With r2SCAN, we obtain for a Ba2TaO5(101) slab in Pnma, #62 (terminated by 2 O, with Ba beneath) a surface energy of 0.58 J/m2.
With r2SCAN+rVV10, we obtain for Nb3TeI4Cl3 in P3m1, #156 a hole eff. mass (ab plane) of 8.7 m0 and a m*_h,∥c of 11 m0.
Calculations on the (100) surface of FeSi-type RuSi in P213 (ending in Ru over Si) with r2SCAN yield a surface energy of 2.28 J/m2.
Calculations on C8H6N2O4 in C2221, #20 with r2SCAN+rVV10 yield a V_zz at the N nucleus of -9.45 ×10²¹ V/m², a η of the EFG at N of 0.85, a N quadrupolar coupling magnitude of 4.67 MHz and a highest pure quadrupole resonance frequency of nitrogen of 4.50 MHz.
Calculations on Fe4AlGeO8 in P213, #198 with r2SCAN yield a volume per atom of 10.1 Å3/atom.
With r2SCAN, we obtain for MoAl12 in Im-3, #204 (at 300 K) a 50% thermal conductivity accumulation frequency of 92 1/cm and a 90% thermal conductivity accumulation frequency of 252 1/cm.
Calculations on Ba2CaNbSe6 in C2/m, #12 with LDA (remark: doubtful: it includes the strain energy of another functional's geometry) yield a formation enthalpy of -1.37 eV/atom.
With r2SCAN, we obtain for Ti3Ir2In3 in P-62m, #189 a hyperbolic spectral bandwidth Δ(ħω) of 0.00 eV and an interband ε_2 averaged over 800–2500 nm of 48.
With r2SCAN, we obtain for TiNiIrZn in I-4m2, #119 a V_zz at the Ti nucleus of -0.62 ×10²¹ V/m², a η of the EFG at Ti of 0.00, a Ti quadrupolar coupling magnitude of 3.73 MHz, a highest pure quadrupole resonance frequency of titanium of 0.800 MHz and a η of the EFG at Ni of 0.00.
With G0W0@r2SCAN, with spin-orbit coupling where it matters, at 300 K, we obtain for Ca2SiTeO7 in Imma (start: r²SCAN, carriers: holes) a valence-band density of states mass from G₀W₀ of 3.69 m0.
Calculations on FePt3Al in C2/c, #15 with r2SCAN yield a Fe 3d contribution to N(E_F) in states per eV per Fe atom of 0.63, a Pt 5d contribution to N(E_F) in states per eV per Pt atom of 0.30 and an Al 3p contribution to N(E_F) in states per eV per Al atom of 0.22.
With r2SCAN, we obtain for La4InBi in C2/c a C44 of 18.5 GPa, a C55 of 12.9 GPa, a C66 of 18.0 GPa, a C15 of 7.2 GPa, a C25 of -3.1 GPa and a C35 of -2.7 GPa.
Calculations on a random solid solution of CaAl3GaO7 in C2/c, #15 with r2SCAN yield a formation enthalpy of -3.06 eV/atom.
With r2SCAN+rVV10, we obtain for BaCaTe2 in R3m, #160 a hole eff. mass (ab plane) of 1.1 m0 and a m*_h,∥c of 0.19 m0.
Calculations on VNi5Zn4 in P4/mmm, #123 with r2SCAN yield a real part of the dielectric function at 633 nm of -7.2 and an imaginary part of the dielectric function at 633 nm of 19.
With r2SCAN with HSE06 band edges, we obtain for a substitutional F impurity at the O site (F(O)) in quartz-type BAsO4 (site 6c at 0.08 0.69 0.78) an emission FWHM at 300 K for hole capture in charge state -1 of 0.82 eV.
Calculations on Na2Sr2ZnHgBi2 in P-4m2 (1 + 1 superlattice) with PET-MAD-S 1.6 (machine-learned potential) yield a volume per atom of 30.6 Å3/atom.
Calculations on Hf5N2 in C2/c, #15 with r2SCAN+rVV10 yield a total magnetic moment per atom of 0.00 μ_B/atom.
Calculations on C14H20MnN2O10 in P-1, #2 with r2SCAN + spin-orbit coupling yield a magnetic anisotropy energy density of 0.0056 MJ/m³, an anisotropy energy E_ani of 0.014 meV per magnetic atom and a spin magnetisation of 0.14 T.
Calculations on tetragonal SrC2 in I4/mmm (-1.5% biaxial strain in the (001) plane) with HSE06 yield a volume per atom of 18.6 Å3/atom. When unstrained SrC2 (I4/mmm) is measured, the volume is 19.09 Å³/atom (diffraction).
With r2SCAN, we obtain for Zr5Te4 in I4/m (at 300 K) a heat-carrier mean free path (median) of 42 nm, a thermal-conductivity-weighted median phonon group velocity of 2.1 km/s and a median τ of heat-carrying phonons of 20 ps.
Calculations on a substitutional Na impurity at the Li site (Na(Li)) in β-Li3PO4 in Pmn21, #31 (site 2a at 0 0.16 0, in the growth that favours it most) with r2SCAN with HSE06 band edges yield a defect formation energy at mid-gap of 0.27 eV.
Calculations on O vacancy in cubic Sc2O3 in Ia-3 with HSE06 yield an E(2+/+) - E_VBM of 3.40 eV, an E_CBM - E(2+/+) of 2.31 eV, an E(+/0) - E_VBM of 4.20 eV, an E_CBM - E(+/0) of 1.51 eV, an E(0/−) - E_VBM of 5.46 eV and an E_CBM - E(0/−) of 0.26 eV.
Calculations on the H interstitial (H(i)) in Ba3Lu4O9 in R3, #146 with HSE06 yield an E(+/−) - E_VBM of 3.08 eV and an E_CBM - E(+/−) of 2.02 eV.
Calculations on C18H10Cl2N2O in P-1, #2 with HSE06 yield a theoretical E_g of 3.88 eV.
With HSE06, we obtain for Ba2AlRuO6 in Fm-3m, #225 an optical dielectric constant of 5.45, a n of 2.33, a birefringence of 0.000, a normal-incidence reflectance below the band gap of 0.160 and an electronic polarisability of 17.5 Å³ per formula unit.
Calculations on angelellite (Fe4O3(AsO4)2) in P-1, #2 (at 600 K) with r2SCAN+U yield a 50% thermal conductivity accumulation frequency of 67 1/cm and a 90% thermal conductivity accumulation frequency of 196 1/cm.
Calculations on SrGaSi in P-6m2 with r2SCAN yield a volume per atom of 23.9 Å3/atom.
Calculations on the WSi2(001) (I4/mmm)/RbPrSe2(10-14) (R-3m) interface with r2SCAN+rVV10 (remark: this method failed a lab check: work of separation) yield an interfacial work of separation of 0.83 J/m2.
Calculations on MnCo4Ge6 in I-42m, #121 with r2SCAN yield a Mn 3d contribution to N(E_F) in states per eV per Mn atom of 0.13, a Co 3d contribution to N(E_F) in states per eV per Co atom of 0.45, a Ge 4s contribution to N(E_F) in states per eV per Ge atom of 0.022 and a Ge 4p contribution to N(E_F) in states per eV per Ge atom of 0.14.
Calculations on an atomically thin sheet of Zn2In2S5 in R3m, #160 (1 layer) with PET-OMAD-S+D3(BJ) (machine-learned potential) yield a cleavage energy of 0.95 J/m2.
Calculations on a Ti2CoZn(110) slab in P4/mmm, #123 (4.2 Å film) with PET-OMat-S (machine-learned potential) yield a surface energy of 1.57 J/m2.